formula, symmetry, system, measured, method, calculated bandgap energy [eV]
CaZrN₂ (calcium zirconium nitride), R3̄m, +1% biaxial strain parallel to (0001), -, HSEsol, 1.38
C₅H₉NO₂, P2₁2₁2₁, -, -, r2SCAN+rVV10, 5.08
SrCuMn₂O₅ (strontium copper manganese oxide), P1, -, -, r2SCAN+U, 0.00
RbLiTiTe₃ (rubidium lithium titanium telluride), P2₁/m, -, -, r2SCAN+rVV10, 0.18
rubidium peroxide, Cmce, -, -, DFT-HSE06, 3.65
InGa₅P₄As₂, P3m1, -, -, DFT (LDA), 0.41
Na₂MnO₃ (sodium manganese oxide), C2/m, -, -, r2SCAN+U, 2.60
WNbCN, Pmma, keeping the TaNbCN lattice, -, DFT-HSE06, 0.00
LiInP, P-3m1, -, -, HSE12, 1.17
beta-brass (CuZn), Pm3̄m, -1.5% biaxial strain parallel to (111), "unstrained CuZn (Pm-3m): band gap 0 eV (metallic, no gap)", DFT-PBEsol, 0.00
titanium dioxide(B), -, "ε = +1% along [010], all other strain components zero", "TiO2 (TiO2 (B), C2/m): band gap 3.0 eV (n-type)", DFT-HSE06, 4.32
NaSr3OsO6, R-3c, -, -, DFT-HSE06, 2.78
PdCrF₆ (palladium chromium fluoride), R3̄, -, -, DFT-HSE06, 2.38
VNi₂S₆ (vanadium nickel sulfide), C2/m, -, -, HSE12s, 0.00
CaW₂O₆ (calcium tungsten oxide), P1, -, -, DFT-HSE06, 0.00
BaLaF5, C2/c, -, -, DFT-HSE06, 9.27
intermetallic Li₂AgIn, F4̄3m, -, -, vdW-DF-cx, 0.00
Ga12OS11, P321, -, -, HSE06+D3, 1.99
bismuth phosphate, P31m, -, "BiPO4 (P21/c): optical gap 3.8 eV (from a Tauc plot for an indirect gap, at an unstated temperature, by diffuse reflectance, on a powder)", DFT-HSE06, 3.15
Rb2MgCl4, I4/mmm, -, -, DFT-HSE06, 6.36
CsAuBr₂Cl, I4/mmm, -, -, DFT-HSE06, 0.76
Ge₃Si₆C, Imm2, keeping the Sn₃Si₆C lattice, -, TASK, 0.19
La₂MoC₂ (lanthanum molybdenum carbide), Pnma, -, -, DFT-r2SCAN, 0.00
ZnCN2, I-42d, -, band gap 4.32 eV (indirect gap), DFT-HSE06, 4.90
C₁₂H₂₂N₁₀O₈, P1̄, -, -, r2SCAN+rVV10, 2.11
InGaBr2, P21/m, -, -, r2SCAN+rVV10, 1.13
AgBi₇O₈Cl₈, P4mm, -, -, HSE06+D3, 2.00
NiCrO₃ (nickel chromium oxide), P1̄, -, -, r2SCAN+U, 0.70
TlBaMg3V3O12, C2/c, -, -, an optimally tuned hybrid with spin-orbit coupling, 4.72
Ga₂Sn₂S₅ (gallium tin sulfide), Pna2₁, -, Ga2Sn2S5 (orthorhombic): band gap 2.14 eV, r2SCAN+D3, 1.88
intermetallic AgSn₂Bi, Cmcm, -, -, r2SCAN-L, 0.00
Mn3CoP3, P21/m, -, -, r2SCAN+rVV10, 0.00